Computed values

r²SCAN+rVV10 run on Al(111) on top of Ag2BaSnS4(001) finished: shortest distance across the interface = 2.32 angstrom, interface dipole = -0.526 eV
DFT (r2SCAN) run on Pd2AgAu (Imma, #74) finished: plasma energy ħω_p = 5.56 eV, rms band velocity at the Fermi level = 6.29 ×10⁵ m/s, ρ·λ = 11.4 ×10⁻¹⁶ Ω m², plasma frequency along the direction where it is lowest = 5.43 eV, ωp,max = 5.64 eV, ρλ product along the best axis = 10.6 ×10⁻¹⁶ Ω m²
HSE06 + SOC run on NH4LiPO3F (lithium ammonium monofluorophosphate) (P21/c, #14), p-type conduction (remark: The holes are so heavy that they may hop rather than move in bands, which the calculation assumes) finished: S at carrier concentration 1e+18 cm⁻³ and T = 900 K = 888 μV K⁻¹, S at carrier concentration 1e+19 cm⁻³ and T = 900 K = 690 μV K⁻¹, S at carrier concentration 1e+20 cm⁻³ and T = 900 K = 492 μV K⁻¹, S at carrier concentration 1e+21 cm⁻³ and T = 900 K = 292 μV K⁻¹
G0W0+BSE run on BaPtO3 (barium platinate) (P6322, #182) finished: energy of the lowest optically active exciton = 3.464 eV
r²SCAN with hybrid band edges run on a-In0.6Y0.4O0.91N0.39 in contact with GaAs (remark: a learned potential made the glass; this method failed its lab check) finished: conduction band offset (In0.6Y0.4O0.91N0.39 relative to GaAs) = -0.629 eV, valence band offset (hole barrier) = 1.632 eV
DFT (r2SCAN) run on Y2Cu3AuAl4 (P-4m2, #115) finished: shear elastic modulus = 46.6 GPa, E = 121 GPa, negative ratio of transverse to axial strain = 0.30, crystal density = 6.34 g cm⁻³, bulk modulus −V(∂P/∂V) = 103 GPa, AU = 0.25
DFT (r2SCAN) run on La3Ag2Zn2Si4 (Immm, #71) finished: electric field gradient (EFG) Vzz at silver nuclei = -3.29 ×10²¹ V/m², electric field gradient asymmetry η at the silver nucleus = 0.47, electric field gradient (EFG) Vzz at zinc nuclei = 2.96 ×10²¹ V/m², electric field gradient asymmetry η at the zinc nucleus = 0.66, abs(CQ) for Zn = 8.72 MHz, frequency of the uppermost Zn NQR line = 2.44 MHz
hybrid DFT (HSE06) run on ordered Sn0.25Ge0.75O2 (Immm, #71), N at the O position, site 4j at 0.5 0 0.31 finished: 0–0 transition energy for hole capture starting from charge state -1 = 2.17 eV, Franck–Condon shift for hole capture at charge -1 = 1.26 eV, mean phonon energy Eph for capture of a hole by the -1 charge state = 65 meV, lower bound on the HR factor for hole capture at charge -1 = 19.5, classical barrier for nonradiative hole capture in charge state -1 = 0.16 eV, PL band maximum ħω_max for radiative capture of a VBM hole in charge state -1 = 0.91 eV
r²SCAN shifted to the HSE06 gap + SOC run on RbAtF2 (R-3m, #166) finished: calculated blueshift of the absorption onset from the bandgap = 0.77 eV, lowest photon energy with direct absorption coefficient α_dir ≥ 10 μm⁻¹ = 6.26 eV, 589 nm absorption coefficient due to k-conserving transitions = 0.00 per μm, ideal solar conversion efficiency of a 0.5 micron thick PV cell without phonon-assisted absorption = 7.1 %
DFT (PBE) run on LiF (lithium fluoride) finished: formation energy = -2.94 eV atom⁻¹; vs experimental value: formation enthalpy -611.7 kJ/mol (298 K)
DFT (r2SCAN) run on Ta (Pm-3n) finished: volume = 18.5 Å3/atom; vs experimental value: Ta (P-421m): volume 18.44 Å³/atom (295 K, diffraction)
DFT (r2SCAN) run on Sc3Ru2Pt (P-3m1, #164) (remark: metallic, and in good metals electrons carry most of the heat) finished: ratio of bulk modulus to shear modulus = 2.16, P-wave velocity VP = 5.35 km s⁻¹, transverse sound velocity = 2.86 km s⁻¹, Debye sound velocity vD = 3.20 km s⁻¹, Debye temperature = 373 K, minimum lattice thermal conductivity = 0.95 W/(m K)
DFT (r2SCAN) run on La3Mg2Ag3In (Amm2, #38) finished: abs(CQ) for In = 90.2 MHz, frequency of the uppermost In NQR line = 15.0 MHz
DFT (r2SCAN) run on Ti5O9 (P-1), (010) surface, ending in O over TiO2 finished: E_vac − EF = 4.23 eV
DFT (r2SCAN) run on CrMn5 (Cmmm, #65) finished: magnetic moment per atom = 0.06 μ_B/atom
DFT (r2SCAN) run on Sc4MnGa3 (R-3m) finished: plasma energy ħω_p = 3.71 eV, rms band velocity at the Fermi level = 3.83 ×10⁵ m/s, ρ·λ = 16.2 ×10⁻¹⁶ Ω m², plasma frequency along the direction where it is lowest = 3.64 eV, ωp,max = 3.74 eV, ρλ product along the best axis = 15.7 ×10⁻¹⁶ Ω m²